First-principles data

Mn5Ru6Ge (space group Cmmm) | DFT-r2SCAN | plasma energy ħω_p 3.14 eV | RMS Fermi velocity 3.31 ×10⁵ m/s | interconnect figure of merit ρλ 17.9 ×10⁻¹⁶ Ω m² | plasma frequency along the direction where it is lowest 3.02 eV | largest principal value of ωp 3.23 eV | ρ × λ (best axis) 16.4 ×10⁻¹⁶ Ω m²
intermetallic LaY4Rh5 (space group P4/mmm) | DFT-r2SCAN | interband ε2 at 3 eV 11 | interband ε2 at 5 eV 9.3
KAuS2 (space group P4/mbm) | DFT (LDA) | theoretical bandgap energy 0.97 eV
β-Si3N4 (space group P63/m), Mg on Si's site next to Mg on Si's site | DFT-HSE06 (remark: the host may rearrange around Mg_Si–Mg_Si(-1)) | total magnetic moment in charge state -1 1 μB
FePd6Ag (space group P4/mmm) | DFT-r2SCAN | electronic density of states at the Fermi level N(EF) 0.80 per eV per atom
CaCr2O4 (space group Pmmn) | DFT-r2SCAN | Curie-Weiss temperature θCW -304 K [experiment: Curie-Weiss temperature = -564 K (from a Curie–Weiss fit, on a single crystal)]
intermetallic FeNi8Pt2 (space group C2/m) | DFT-r2SCAN | Ni–Ni nearest-neighbor distance 2.45 angstrom | minimum iron–nickel bond distance d_min 2.47 angstrom | minimum nickel–platinum bond distance d_min 2.51 angstrom
magnesium bismuth oxide (MgBiO3) (space group R-3), +1% (10-10) biaxial strain | BEEF-vdW | volume 14.3 Å³ per atom
rubidium actinium bismuth sulfide (Rb3Ac2BiS6) (space group C2/m), Bi on the Ac site | DD-RSH-CAM | transition level ε(4-/0) measured from the VBM 3.27 eV | transition level ε(4-/0) measured down from the CBM 1.07 eV
tetragonal CHN, P = 1 GPa | HSE06+D3 | theoretical minimum direct band gap 8.476 eV
SrZn5 (space group P6/mmm) | DFT-PBEsol | average DOS within approximately ±0.4 eV of the Fermi level 0.376 states/eV per atom
intermetallic LaMg4Rh2 (space group P42/mnm) | DFT-r2SCAN | plasma energy ħω_p 3.78 eV | RMS Fermi velocity 5.66 ×10⁵ m/s | interconnect figure of merit ρλ 20.6 ×10⁻¹⁶ Ω m² | plasma frequency along the direction where it is lowest 3.59 eV | largest principal value of ωp 3.87 eV | ρ × λ (best axis) 19.6 ×10⁻¹⁶ Ω m²